Tables give the first ionisation energy of Ho as 581 kJ/mol.

The first ionisation energy of Pr is 528 kJ/mol.

The first ionisation energy of Sc is 633 kJ/mol.

The first ionisation energy of Ta is 728 kJ/mol.

For Sr, the first ionisation energy is 549 kJ/mol.

What is the first ionisation energy of I? It is 1008 kJ/mol.

For Bi, the first ionisation energy is 703 kJ/mol.

The first ionisation energy of Lu is 524 kJ/mol.

For Ca, the first ionisation energy is 590 kJ/mol.

The first ionisation energy of Ni is 737 kJ/mol.